| Compound | Space group | Case | Functional | Result | expt. |
|---|---|---|---|---|---|
| Sr2ZnSi2O7 | P-421m | Al on Zn's site | r2SCAN with HSE06 band edges | ε(+1/−1) − E_v 5.59 eV; E_c − ε(+1/−1) 0.22 eV | - |
| lukkulaisvaaraite (Ag₂Pd₁₄Te₉) | - | - | DFT-r2SCAN | minimum Pd–Te interatomic distance 2.68 Å; minimum Ag–Pd interatomic distance 2.94 Å | - |
| tetragonal Cr₅B₃ | No. 140 | - | DFT-r2SCAN | volume per atom 9.0 Å3/atom | volume 9.91 Å³/atom (diffraction) |
| tetragonal Ba₂ThMoO₆ | No. 87 | - | DFT-HSE06 | calculated minimum direct band gap 1.46 eV | - |